DFT results

[LDA] CsBiSTe (R3m): volume per atom = 34 Å³ per atom
[r2SCAN] type-II clathrate CsNa2Ge17: volume per atom = 24 Å³ per atom
[r2SCAN] Hf2Co (I4/mcm): volume per atom = 18 Å³ per atom
[r2SCAN+U] CsK2UF8 (I4/mmm): volume per atom = 19 Å³ per atom
[r2SCAN] Fe2CoGa (F-43m): volume per atom = 12 Å³ per atom; vs experiment: Fe2CoGa (Fm-3m): volume 11.99 Å³/atom (diffraction)
[r2SCAN+rVV10] YCrNbO7 (P-1): volume per atom = 15 Å³ per atom
[HSE06+D3] cadmium hydroxide bromide (P63mc): volume per atom = 16 Å³ per atom
[optB88-vdW] La2Fe2O3S2 (I4/mmm): volume per atom = 16 Å³ per atom
[r2SCAN] MgAg4 (I4/m): volume per atom = 17 Å³ per atom
[PET-MAD-S 1.6 (machine-learned potential)] ScIn2S4Br (C2/m): volume per atom = 23 Å³ per atom
[r2SCAN] Ba2IrTaO6 (Fm-3m): volume per atom = 13 Å³ per atom
[HSE06] Sr2CuZnO4 (P4/mmm), under biaxial strain of +2% in the (001) plane: volume per atom = 17 Å³ per atom